formula; symmetry; system; experimental value; theory; remark; formation enthalpy [eV atom⁻¹]
pyrochlore Ti2Y2O7; -; -; formation enthalpy -3874 kJ/mol (298 K); rev-vdW-DF2; -; -3.54
Nb2CeRb2O7; #63; -; -; r2SCAN+U; -; -2.99
A15 PbNb3; #223; -; formation enthalpy -0.1078 eV/atom (high-temperature direct synthesis calorimetry); r2SCAN+rVV10; -; 0.01
Zr9Li19CN17; #8; -; -; r2SCAN; -; -1.20
CdZnPd2Pt2Sc2; #115; 1/1 superlattice; -; LDA; doubtful: it includes the strain energy of another functional's geometry; -0.85
SrRh6SiBi3; #187; -; -; r2SCAN; -; -0.42
SnBe2SiP4; #82; -; -; PET-OMat-S+D3(BJ) (machine-learned potential); -; -0.30
NiPtF2; #166; -; -; r2SCAN+rVV10; -; -1.18